Calculated properties

compound & symmetry & case & functional & remark & result & experimental value \\
\hline
PrIrPt & Imma & -1% uniaxial strain along [100] & r²SCAN & doubtful: the cell isn't fully relaxed & atomic volume 18.6 A^3/atom & - \\
NiZrF6 & Fm-3m & - & r2SCAN+U & - & ΔE_hull 23 meV atom⁻¹; ρ 3.41 g cm⁻³ & - \\
chalcopyrite InAgTe2 & - & geometry optimized at the r²SCAN+rVV10 level & G0W0 from r2SCAN & - & calculated bandgap 1.05 eV & band gap = 0.96 eV \\
K2NiF4-type MnK2F4 & - & - & r2SCAN+U & without LO-TO splitting & maximum zone-center phonon frequency (no LO-TO splitting) 436 cm-1 & - \\
amorphous SiC2.448 (density 2.052 g/cm³) & - & - & r2SCAN+rVV10 & a learned potential made the glass; this method failed its lab check; its conductivities tend to be low & κAF at 600 K 1.15 W/(m K) & - \\
ZnTe5 & Cmmm & - & r2SCAN+rVV10 & - & atomic volume 29.8 A^3/atom & - \\
AlIn5P4As2 & P3m1 & (0001) biaxial strain, ε = +2.4% & r²SCAN & - & atomic volume 26.6 A^3/atom & - \\
NiY8 & P-62m & neutral vacancy on the yttrium sublattice (13-fold site), supercell size: 27 atoms & HSE & - & average DOS within approximately ±0.4 eV of the Fermi level 1.058 states/eV per atom & - \\
amorphous Ta-Y-Ti-O (cation ratio Ta:Y:Ti = 64:31:5) & - & - & r²SCAN & a learned potential made the glass & static dielectric constant 17.268 & - \\
Sc5TiCu6 & Immm & neutral Cu vacancy, site 8l at 0 0.27 0.16, Cu-rich & r²SCAN & - & unrelaxed formation energy E_f 1.33 eV; change in net magnetisation 0.0 Bohr magnetons & - \\
FeAsP & P21/c & - & r2SCAN + SOC & The undoped crystal's own electrons and holes change the coefficient by 10 μV/K or more up to 10¹⁹ per cm³ at 600 K and up to 10²⁰ at 900 K, and the second set's often at heavier doping and lower temperature too. Those values, of which some even have their sign reversed, hang on the gap, and on giving electrons and holes the same relaxation time. r2SCAN usually makes a gap too narrow & ratio of electrical conductivity to relaxation time at room temperature without doping 0.00011 ×10¹⁸ per Ω m s; ratio of electrical conductivity to relaxation time at 600 K without doping 0.072 ×10¹⁸ per Ω m s; ratio of electrical conductivity to relaxation time at 900 K without doping 0.77 ×10¹⁸ per Ω m s & - \\
NiCaSi & P4/nmm & - & a learned potential, on slabs that it relaxed and DFT didn't & - & area-weighted surface energy of the Wulff shape (MLIP-relaxed slabs, no DFT relaxation) 0.96 J/m²; area fraction of the dominant facet family in the Wulff shape (MLIP-relaxed slabs, no DFT relaxation) 40 %; flatness of the equilibrium crystal shape from slabs relaxed with a machine-learning potential rather than DFT 1.72; elongation of the equilibrium crystal shape from slabs relaxed with a machine-learned potential rather than DFT 1; sphericity Ψ of the Wulff construction from slabs optimized with a machine-learned interatomic potential and not with DFT 0.87 & - \\
Sb2O(SO4)(TeO3) & P-1 & holes & HSE06 + SOC & - & Seebeck coefficient S at T = 900 K and doping concentration 1e+18 cm⁻³ 738 μV/K; Seebeck coefficient S at T = 900 K and doping concentration 1e+19 cm⁻³ 540 μV/K; Seebeck coefficient S at T = 900 K and doping concentration 1e+20 cm⁻³ 343 μV/K; Seebeck coefficient S at T = 900 K and doping concentration 1e+21 cm⁻³ 155 μV/K & - \\
Bi2SrBa3O9 & P-3m1 & holes in the valence band & r2SCAN + SOC & The undoped crystal's own electrons and holes change the coefficient by 10 μV/K or more up to 10¹⁸ per cm³ at 600 K and up to 10²⁰ at 900 K, and the second set's often at heavier doping and lower temperature too. Those values, of which some even have their sign reversed, hang on the gap, and on giving electrons and holes the same relaxation time. r2SCAN usually makes a gap too narrow & Seebeck coefficient S at room temperature and doping concentration 1e+18 cm⁻³ 747 μV/K; Seebeck coefficient S at room temperature and doping concentration 1e+19 cm⁻³ 549 μV/K; Seebeck coefficient S at room temperature and doping concentration 1e+20 cm⁻³ 352 μV/K; Seebeck coefficient S at room temperature and doping concentration 1e+21 cm⁻³ 165 μV/K & - \\
KPbC2O6 & C2/c & - & r²SCAN & - & principal EFG component Vzz at the K site 1.31 ×10²¹ V/m²; EFG asymmetry parameter η at the K site 0.72; K quadrupolar coupling constant CQ (absolute value) 1.91 MHz; highest nuclear quadrupole resonance frequency of potassium 1.04 MHz; principal EFG component Vzz at the Pb site 11.1 ×10²¹ V/m²; EFG asymmetry parameter η at the Pb site 0.35 & - \\
Ni5PtCoPd3 & Pm & (001) biaxial strain, ε = +3% & EAM (force field) & - & atomic volume 12.9 A^3/atom & - \\
GaAu2Sb2 & Cmc21 & - & GGA-PBEsol & - & average DOS within approximately ±0.2 eV of the Fermi level 0.413 states/eV per atom; modulus of rigidity (Hill average) 19.05 GPa; modulus of elasticity (Hill average) 51.99 GPa; Poisson's ratio νH in the Hill approximation 0.365; longitudinal wave speed cL in a polycrystal 2.985 km/s; shear sound speed (polycrystalline) 1.377 km/s & - \\
HfOS & P213 & temperature: 300, carriers: holes, doping: 19 & r2SCAN's bands with HSE06's correction to the gap (with spin-orbit coupling) & - & bandgap calculated with spin–orbit coupling (SOC) 3.89 eV & - \\
AuAgBa4O6 & Cmcm & T = 300 K & r²SCAN & - & median mean free path (MFP) of heat-conducting phonons 35 nm; median phonon group velocity (heat-carrying modes) 2.1 km/s; median lifetime of the phonons responsible for heat conduction 12 ps & - \\
A-site-ordered perovskite Cr4Mn3LaO12 & - & - & r²SCAN & - & atomic volume 10.1 A^3/atom & - \\
PtBaO3 & P63mc & T = 600 K & r²SCAN & - & lattice thermal conductivity along the a axis 1.1 W/(m K); κ_lat (b axis) 1.1 W/(m K); lattice part of the thermal conductivity along c 12 W/(m K) & - \\
C7H12N2O3 & P-1 & - & r2SCAN+rVV10 & - & C45 -0.6 GPa; C46 1.3 GPa; C56 0.0 GPa & - \\
K3Au5Tl & Imma & - & r²SCAN & - & principal EFG component Vzz at the Tl site 21.1 ×10²¹ V/m²; EFG asymmetry parameter η at the Tl site 0.49 & - \\
Cu3SbSe4 & I-42m & neutral Sb vacancy, Sb-rich & r²SCAN & - & unrelaxed formation energy E_f 2.43 eV & - \\